As measured, Y2O3 (Ia-3) has a volume of 14.90 Å³/atom (295 K, diffraction).
Task: estimate the hybrid DFT (HSE06) result for A-type yttrium sesquioxide (P-3m1, No. 164).
Answer: mean atomic volume 13.4 Å3/atom

Task: estimate the SCAN0 result for PtSn2S3Se3 (P3m1, No. 156) (ε_biax = +0.8% in the (0001) plane).
Answer: calculated direct band gap 2.800 eV

Task: estimate the r²SCAN-L result for InTi2B2 (Cmmm, No. 65).
Answer: DOS within ~0.2 eV of EF 0.401 states/eV per atom

Task: estimate the r²SCAN+U result for Cr4OF11 (P1, No. 1).
Answer: electron band mass 46.00 m_e

Task: estimate the hybrid DFT (HSE06) result for Mg2Sr3P4 (C2/m, No. 12).
Answer: calculated Eg 0.46 eV

Q: What does r²SCAN+rVV10 give for AuRbSb (Imma, No. 74)?
A: The N(EF) with SOC is 0.06 per eV per atom.

Q: What does DFT (r2SCAN) give for GaPt2La2 (C2/c, No. 15)?
A: The Ga quadrupolar coupling magnitude is 4.74 MHz and the highest Ga NQR frequency is 2.52 MHz.

As measured, SiC (3C, F-43m) has a Debye temperature of 1200 K. As measured, SiC (phase not stated) has a longitudinal speed of sound of 11.6 km/s and a transverse speed of sound of 7485 m/s (ceramic).
Q: What does r²SCAN, from the elastic constants give for wurtzite carborundum?
A: The polycrystalline P-wave velocity VP is 12.41 km/s, the polycrystalline transverse sound velocity is 7.90 km/s and the elastic Debye temperature is 1183 K.

Task: estimate the HSE06 + SOC result for mobile holes (h⁺) in Sn2AgAs3 (Cc, No. 9).
Answer: Seebeck coefficient at 900 K and a carrier concentration of 1e+18 cm⁻³ -51 uV/K, Seebeck coefficient at 900 K and a carrier concentration of 1e+19 cm⁻³ -1 uV/K, Seebeck coefficient at 900 K and a carrier concentration of 1e+20 cm⁻³ 150 uV/K and Seebeck coefficient at 900 K and a carrier concentration of 1e+21 cm⁻³ 72 uV/K

Task: estimate the DFT (r2SCAN) result for Ca4BiPO (I4mm).
Answer: E_above_hull 7 meV per atom, cohesive energy (E_coh) 4.22 eV/atom, mass per unit volume 4.05 g/cm³ and ΔHf (incl. SOC) -1.801 eV/atom

Task: estimate the vdW-DF-C09 result for SnTi (P6_3/mmc, No. 194).
Answer: DOS within ~0.2 eV of EF 0.653 states/eV per atom and mean carrier speed at the Fermi energy 2.882 10⁵ m/s

Q: What does DFT (r2SCAN) give for CaAu4InGa2 (R-3m)?
A: The Re(ε) at 633 nm is -18 and the imaginary relative permittivity (2nk) at 633 nm is 22.

Task: estimate the HSE06 + SOC result for holes in Ba3BiN (P63/mmc).
Answer: peak thermoelectric power factor per relaxation time at 300 K 3.5 ×10¹⁰ W/(m K² s), peak thermoelectric power factor per relaxation time at 600 K 9.5 ×10¹⁰ W/(m K² s) and peak thermoelectric power factor per relaxation time at 900 K 18 ×10¹⁰ W/(m K² s)

Task: estimate the r²SCAN shifted to the HSE06 gap result for Li3Nd2YSe6 (C2/m) (remark: 4f levels left out).
Answer: calculated absorption edge offset above Eg 1.03 eV, direct absorption edge (α = 10 μm⁻¹) 3.31 eV, 589 nm absorption coefficient due to k-conserving transitions 0.00 per μm and ideal solar conversion efficiency of a 0.5 micron thick PV cell without phonon-assisted absorption 2.0 %

Task: estimate the vdW-DF3-opt2 result for VRbN2 (Fd-3m, No. 227).
Answer: mean atomic volume 17.6 Å3/atom

Q: What does DFT (r2SCAN) give for ω-titanium (remark: doubtful: the average over energy may be far from the value at the Fermi level itself, and can even change the other way)?
A: The DOS within ~0.2 eV of EF is 0.841 states/eV per atom.

Task: estimate the DFT (r2SCAN) result for Nb5GaSi2 (I4/mcm).
Answer: imaginary part of the interband dielectric function at 3 eV 18 and imaginary part of the interband dielectric function at 5 eV 11

Q: What does DFT (r2SCAN) give for Sn2ZnMgSr (P4/nmm, No. 129)?
A: The N(EF) with SOC is 0.25 per eV per atom.

Q: What does DFT (r2SCAN) give for RuB2-type osmium diboride?
A: The unscreened plasma energy of the conduction electrons is 4.66 eV, the smallest principal value of unscreened ħω_p is 4.30 eV, the solar absorptance of an opaque sample is 49 %, the daylight transmission at 10 nm thickness is 18 %, the hyperbolic window width is 0.00 eV and the ⟨ε2^inter⟩ (800–2500 nm) is 13.

Task: estimate the r²SCAN+rVV10 result for C22H30N2O12 (P-1, No. 2).
Answer: C44 12.7 GPa, C55 15.2 GPa, C66 8.4 GPa, C14 -2.5 GPa, C15 -4.3 GPa and C16 2.9 GPa

Q: What does DFT (r2SCAN) give for calcium metavanadate (C2/m, No. 12)?
A: The energy of the self-trapped electron level below the conduction band edge is 1.39 eV, the EST (electron) is 0.58 eV and the EST (electron localised on a metal or metalloid) is 0.58 eV.

Q: What does DFT (r2SCAN) give for ScAgTe2O8 (Cmmm, No. 65)?
A: The B/G is 2.72, the longitudinal elastic wave velocity (vl) is 6.12 km/s, the transverse acoustic velocity is 3.04 km/s, the Debye sound velocity vD is 3.41 km/s, the θD is 436 K and the minimum lattice thermal conductivity κ_min is 1.3 W/(m·K).

Q: What does r²SCAN+rVV10 give for P63/mmc Ru(0001) on F-43m AlAs(110), fit 3?
A: The minimum interfacial distance is 2.39 Å and the interface dipole potential is 0.914 eV.

Q: What does r²SCAN and HSE06 give for calcium gadolinium oxoborate (Cm, No. 8)?
A: The C11 is 174 GPa, the C12 is 69.7 GPa, the C13 is 84.8 GPa, the C22 is 179 GPa, the C23 is 70.8 GPa and the C33 is 167 GPa.

Task: estimate the r²SCAN + SOC result for Ag2Te (P212121) (remark: The undoped crystal's own electrons and holes change the coefficient by 10 μV/K or more up to 10²⁰ per cm³ at 300 K, up to 10²⁰ at 600 K and up to 10²⁰ at 900 K, and the second set's often at heavier doping and lower temperature too. Those values, of which some even have their sign reversed, hang on the overlap, and on giving electrons and holes the same relaxation time. r2SCAN can close a real gap. HSE06 gives these bands no gap).
Answer: σ/τ (undoped, 300 K) 4.9 ×10¹⁸ per Ω m s, σ/τ (undoped, 600 K) 5.8 ×10¹⁸ per Ω m s and σ/τ (undoped, 900 K) 7.1 ×10¹⁸ per Ω m s

Q: What does DFT (r2SCAN) give for In2Au2Ag7 (C2/m, No. 12)?
A: The imaginary part of the interband dielectric function at 3 eV is 4.2 and the imaginary part of the interband dielectric function at 5 eV is 3.6.

Q: What does r²SCAN+rVV10 give for ZrAs2Se (P4mm)?
A: The number of electrons in occupied 4d states per Zr atom is 2.9, the number of electrons in occupied 4s states per As atom is 1.7, the centre of gravity of the occupied As 4s states with respect to the Fermi energy is -10.61 eV, the number of electrons in occupied 4p states per As atom is 3.3, the number of electrons in occupied 4p states per Se atom is 4.6 and the centre of gravity of the occupied Se 4p states with respect to the Fermi energy is -3.25 eV.

Q: What does r²SCAN+rVV10 give for C27H28AsI2PPd (P1)?
A: The number of electrons in occupied 4d states per Pd atom is 9.2, the occupied Pd 4d band center relative to the valence band maximum is -2.32 eV, the number of electrons in occupied 2p states per C atom is 3.1, the number of electrons in occupied 4s states per As atom is 1.3, the occupied As 4s band center relative to the valence band maximum is -10.68 eV and the number of electrons in occupied 4p states per As atom is 2.7.

Task: estimate the DFT (r2SCAN) result for Cu6TlO8I (Fm-3m, No. 225).
Answer: EFG Vzz (O) -7.77 ×10²¹ V/m², asymmetry parameter of the electric field gradient at O 0.00, O quadrupolar coupling magnitude 4.81 MHz and highest O NQR frequency 1.44 MHz

Q: What does r²SCAN+rVV10 give for PaOTeI (R3m, No. 160)?
A: The E_exfol is 20.7 meV Å⁻², the E_exf is 69 meV per atom, the vacuum level difference between the two sides of the monolayer is 0.26 eV and the overall nucleus-to-nucleus thickness of the 2D sheet is 4.54 Å.

Task: estimate the r²SCAN+rVV10 result for Li2CsI3 (Cmcm, No. 63).
Answer: calculated direct band gap 4.57 eV and calculated band gap with SOC 4.29 eV

Q: What does hybrid DFT (HSE06) give for S_O in melt-quenched amorphous Ge0.3333O0.6667 (avg. over sites) (remark: this method missed its lab check; a learned potential made the glass; only 2 of 6 sites gave a value)?
A: The vertical charge transition level above the VBM, charge +2 to +1 is 4.00 eV and the E_CBM − ε_vert(+2→+1) is 1.14 eV.